According to PET-OMAD-S (machine-learned potential), NaSbTe2 (No. 166) has a V/N of 31.1 A^3/atom.

At the r2SCAN level, LiB4F13 (No. 1) shows a V/N of 11.7 A^3/atom.

At the PBE level, SiGe7 (No. 215) shows a V/N of 23.6 A^3/atom.

When CdSeO3 (Pnma) is measured, the volume is 13.43 Å³/atom (298 K, diffraction). According to PBEsol, cadmium selenite (No. 167) has a V/N of 14.3 A^3/atom.

At the r2SCAN level, MgBeGa2Te5 (No. 1) shows a V/N of 30.2 A^3/atom.

According to r2SCAN, Mg2MnPt3 (No. 123) has a V/N of 15.3 A^3/atom.

According to r2SCAN, RhAsS (No. 29) has a V/N of 16.3 A^3/atom.

According to r²SCAN+rVV10, Pb2GaCl7 (No. 36) has a V/N of 28.1 A^3/atom.

When AgAl (R-3m) is measured, the volume is 17.18 Å³/atom (diffraction). At the r2SCAN level, AgAl (No. 141) shows a V/N of 16.5 A^3/atom.

At the r2SCAN level, YMn2H6 (No. 216) shows a V/N of 8.2 A^3/atom.

At the LDA level, HfSiC2 (R3m) (+1% biaxial strain in the (0001) plane) shows a V/N of 12.9 A^3/atom.

According to r2SCAN, AcBiF6 (Pm-3) has a V/N of 12.7 A^3/atom.

According to r²SCAN+U, BaCoSiO4 (Cc) has a V/N of 15.1 A^3/atom.

Experimentally, La2O3 (Ia-3) at ambient pressure has a volume of 18.62 Å³/atom (diffraction). At the PET-MAD-S 1.6 (machine-learned potential) level, hexagonal lanthanum sesquioxide (under 10 GPa pressure) shows a V/N of 15.1 A^3/atom.

Measurements on CsClO3 (R3m) find a volume of 19.67 Å³/atom (298 K, diffraction). At the PBE level, caesium chlorate (No. 198) shows a V/N of 25.0 A^3/atom.

At the RPBE level, TiMoC (No. 160) shows a V/N of 13.0 A^3/atom.